Computed values

With r2SCAN+rVV10, we obtain for Pt(111) on In2O3(0001) (corundum structure) (remark: this method failed a lab check: a work of adhesion's change between two substrates) a work of interfacial separation per unit area of 1.30 J/m^2, a work of adhesion W_ad (at most 2γ_metal) of 1.30 J/m^2 and a contact angle (CA) of 112 °.
Calculations on orthorhombic YSc2Rh (space group Pnma) with r2SCAN yield a bulk modulus of 70 GPa.
Calculations on valence-band holes in monoclinic Ag2SeF6 (space group C2/m) with r2SCAN + spin-orbit coupling yield a Seebeck coefficient α for a doping density of 1e+18/cm³ at 600 K of 677 uV/K, a Seebeck coefficient α for a doping density of 1e+19/cm³ at 600 K of 479 uV/K, a Seebeck coefficient α for a doping density of 1e+20/cm³ at 600 K of 284 uV/K and a Seebeck coefficient α for a doping density of 1e+21/cm³ at 600 K of 114 uV/K.
Calculations on monoclinic TaNO (space group C2/m) (+2.4% biaxial strain in the (100) plane, other dimensions held) with mTASK yield a theoretical lowest direct band-gap energy E_dir of 3.146 eV. Experiment gives unstrained TaNO (C2/m) a smallest direct gap of 2.59 eV (powder, optical).
With PET-OMat-S (machine-learned potential), we obtain for orthorhombic RuIrNi2Al4 (space group Pmm2) a Hill-averaged shear modulus G_H of 69.41 GPa, a Young's modulus (Voigt–Reuss–Hill average) of 184.8 GPa, an isotropic Poisson ratio (VRH) of 0.332, a longitudinal acoustic velocity (polycrystalline average) of 5.741 km/s, an isotropic aggregate V_S of 2.882 km/s and an elastic-constant Debye temperature T_D of 410.6 K.
Calculations on orthorhombic Zn5Ga2Al12 (space group Immm) with r2SCAN yield an interband ε_2 at 0.5 eV of 194, an interband ε_2 at 0.75 eV of 81, an interband ε_2 at 1 eV of 42, an interband ε_2 at 1.25 eV of 26, an interband ε_2 at 1.5 eV of 21 and an interband ε_2 at 2 eV of 42.
Calculations on Cu2ZnSiTeS3 (space group Cm) with r2SCAN yield a r2SCAN Boltzmann-transport lattice thermal conductivity κ_l along the best-conducting direction at 300 K of 6.50 W/(m K).
Calculations on the 2D heterostructure Sb2Te3/SnS2 with r2SCAN+rVV10 with HSE06 band edges (remark: unreliable, as it has next to no gap; this method failed a lab check: barrier for holes) yield a valence band offset ΔE_v (positive if lower in the top layer) of -2.018 eV.
Calculations on hexagonal BaRh2Sn (space group P6_3/mmc) with r2SCAN yield a plasma frequency ω_p of 4.12 eV, a root-mean-square Fermi velocity of 4.92 ×10⁵ m/s, an electrical resistivity times electron MFP of 15.6 ×10⁻¹⁶ Ω m², a lowest plasma frequency ω_p of 1.40 eV, a largest intraband plasma frequency of 4.94 eV and a resistivity scaling figure of merit ρλ for the best axis of 11.1 ×10⁻¹⁶ Ω m².
With r2SCAN, we obtain for cubic Na5(CN2)3 (space group Im-3m) a magnetization of 0.063 T and a spin polarisation P(E_F) of -100 %.
With r2SCAN, we obtain for Sr2RuPtIn4 (space group Amm2) a CIELAB lightness L* of 76, a colour parameter a* of 2, a CIELAB b* of 2 and a chroma in the CIE L*a*b* colour space of 3.
Calculations on the (001) surface of ScGe2 (space group Cmcm) (7.6 Å film) with HISS yield a density of electronic states g(E) within roughly 0.2 eV on either side of the Fermi level of 0.391 states/eV per atom.